DFT results

With HSE06, we obtain for ScPdCsCl6 (P312, #149) a computed band gap of 2.64 eV.
Calculations on CoMoP2 (P63/mmc, #194) with r2SCAN yield a computed band gap of 0.00 eV.
Calculations on the (110) surface of MgNbCo2 (Fm-3m) (8.4 Å film) with HISS yield a computed band gap of 0.00 eV.
Calculations on CrMg14CaO16 (Pmmm, #47) with HSE06 yield a computed band gap of 2.06 eV.
With r2SCAN, we obtain for TaCs2OI4Br (I4mm, #107) a computed band gap of 1.52 eV.
With HSE06, we obtain for monoclinic chromium(II) sulfide a computed band gap of 2.00 eV.
With N12-SX, we obtain for Al2RbCsS4 (C2, #5) ([010] axis strained by -3%, remaining dimensions unchanged) a computed band gap of 4.66 eV.
With HSE06, we obtain for Cs2CrO4 (Pnma) a computed band gap of 4.66 eV.
Calculations on TiSiC2 (P-4m2, #115) (uniaxial [001] strain of +2%) with HSE12s yield a computed band gap of 0.91 eV.
With HSE06, we obtain for c-zirconium(IV) nitride a computed band gap of 1.56 eV. Experimentally, Zr3N4 (I-43d) has a band gap of 1.6 eV (cubic (c-Zr3N4)).
Calculations on LaHSe (P63/mmc, #194) with r2SCAN yield a computed band gap of 2.53 eV.
Calculations on MgNiFeO9P2 (Pnma, #62) with HSE06 yield a computed band gap of 1.25 eV.
Calculations on Al2SiTe (I-42d, #122) with G0W0 with spin-orbit coupling yield a computed band gap of 1.66 eV.
Calculations on HgCl2 (P3m1) with DD-r2SCANH yield a computed band gap of 4.29 eV. As measured, HgCl2 (Pnma) has a band gap of 4.4 eV.
With HSE06, we obtain for IrTiGe (Pnma, #62) a computed band gap of 0.00 eV. Experiment gives it a band gap of 0 eV (a metal, no gap).
With evGW0, we obtain for La10O10TeSe4 (P-3m1, #164) a computed band gap of 2.88 eV.
Calculations on Au9Pt3La (C2/m, #12) with HSE06 yield a computed band gap of 0.00 eV.
With HSE06, we obtain for MgZn5S4Se2 (P3m1) (at 4 GPa) a computed band gap of 2.94 eV.
With TASK, we obtain for Al4NP3 (Amm2, #38) a computed band gap of 0.70 eV.
Calculations on CaCl2·4H2O (P21/c) with HSE06 yield a computed band gap of 6.94 eV.
Calculations on Fr3Rb2IO6 (C2/m) with r2SCAN yield a computed band gap of 2.01 eV.
With HISS, we obtain for a 2D sheet of Sn3ZrS7Se (Pm, #6) (2 ML) a computed band gap of 1.50 eV.
With HLE16, we obtain for Pb3Mg3Se5Te (P3m1, #156) a computed band gap of 1.82 eV.
With HSE06, we obtain for Mo6CaTe8 (R-3, #148) a computed band gap of 0.00 eV.
With HSE06, we obtain for AgAcSeS (R-3m, #166) a computed band gap of 2.33 eV.
Calculations on VAl2O5 (Cmcm, #63) with GW (G0W0 from HSE06) yield a computed band gap of 2.83 eV.
With r2SCAN, we obtain for ordered Mg0.2Zn0.8O (R-3m, #166) a computed band gap of 2.08 eV. Experimentally, Mg0.2Zn0.8O (wurtzite, P63mc) has a band gap of 3.58 eV (film, 300 K, UV-Vis transmittance and reflectance).
Calculations on USr2Cs3O6 (C2/m, #12) with r2SCAN+U yield a computed band gap of 1.95 eV.
Calculations on LaYb4O10B3 (Cm, #8) with HSE06 yield a computed band gap of 1.57 eV.
With r2SCAN, we obtain for Fe4NbTi3 (P4/mmm, #123) a computed band gap of 0.00 eV.
With r2SCAN, we obtain for SrRh2GaSi (P4/nmm) a computed band gap of 0.00 eV.
Calculations on RuFeMnGe (F-43m, #216) with r2SCAN yield a computed band gap of 0.00 eV.